Calculated properties

monoclinic Ir5CuGa6 [P2/m, monoclinic] by r²SCAN -> unscreened Drude plasma frequency ħω_p 4.79 eV, minimum unscreened plasma energy over polarizations 3.71 eV, lowest bulk plasmon energy 20.09 eV, −Re(ε)/Im(ε) at a wavelength of 633 nm 0.10, solar absorptance α_s (opaque) 42 %, VLT (10 nm film) 27 %
orthorhombic TiRh3Zn2 [Cmmm, orthorhombic] by r²SCAN -> ΔE_f -0.74 eV atom⁻¹
orthorhombic Ni3Sn [Pmmn, orthorhombic] by r²SCAN -> V/N 12.5 Å³ per atom [experiment: Ni3Sn (Fm-3m): volume = 13.37 Å³/atom (diffraction)]
tetragonal La10Sn4O3 [I4/mmm, tetragonal] by the Boltzmann equation for a metal (r²SCAN, scaled by Ziman's formula, with PBEsol's spin-orbit correction) -> phonon contribution to the resistivity at 77 K from Ziman's formula with the r2SCAN functional and any spin-orbit coupling (SOC) correction 17.66 μΩ cm